Calculated properties

Crystal	Space group	Case	Functional	Volume [A^3/atom]	observed
Heusler Ni2ZrAl	-	-	r²SCAN	14.1	-
ScCuZnAl	F-43m, No. 216	-	r²SCAN	15.2	-
galena (lead sulfide)	-	-	GGA-PBE	27.0	volume 26.15 Å³/atom (diffraction)
RbRhF4	I4/mcm, No. 140	-	r²SCAN	15.5	-
BaAuSb	P-6m2, No. 187	-	GGA-PBEsol	30.2	BaAuSb (P63/mmc): volume 30.23 Å³/atom (diffraction)
BaTl	Pm-3m, No. 221	-	HSE	39.4	-
TlAu(SO4)2	C2/m	-	r2SCAN+rVV10	13.8	-
Ag3HgAsO4	P1, No. 1	-	r²SCAN	15.4	-
YAgS2	Fd-3m, No. 227	-	r²SCAN	21.6	-
ordered HgTe0.25Se0.75	P-43m, No. 215	-	Stillinger-Weber (force field)	29.5	-
PbThF6	Pmma, No. 51	-	r2SCAN+rVV10	13.7	-
Cs4GeO4	P-421c, No. 114	-	r²SCAN	25.5	-
W2Ge	I4/mcm, No. 140	-	r²SCAN	15.3	-
U3BC2	C2/m, No. 12	-	r²SCAN	14.0	-
PtHf2Se4S2	P-3m1, No. 164	-	r2SCAN+D4	23.6	-
ordered Cs0.5K0.5TlF3	Fm-3m, No. 225	-	r²SCAN	20.5	-
InOI	Pca21	-	vdW-DF3-opt2	27.7	-
ordered Sn0.25Si0.75	P3m1, No. 156	(0001) in-plane biaxial strain of +1%	GGA-PBEsol	23.6	-
BaSi2O4(OH)2·2H2O	P21/c	-	r²SCAN	10.3	volume 10.32 Å³/atom (diffraction)
YRu3B2	P6/mmm, No. 191	-	r²SCAN	13.1	volume 13.13 Å³/atom (diffraction)
potassium hexafluoroantimonate (KSbF6)	R-3, No. 148	-	PBE0	16.4	-
C54 titanium disilicide	Fddd, No. 70	+0.75% axial strain in the [010] direction	GGA-PBE	14.3	unstrained TiSi2 (Fddd): volume 14.14 Å³/atom (diffraction)
AlBPSb	P3m1, No. 156	-	PET-MAD-S 1.6 (machine-learned potential)	19.5	-
GaAl2NAs2	I-4m2, No. 119	-	PET-OMAD-S (machine-learned potential)	17.7	-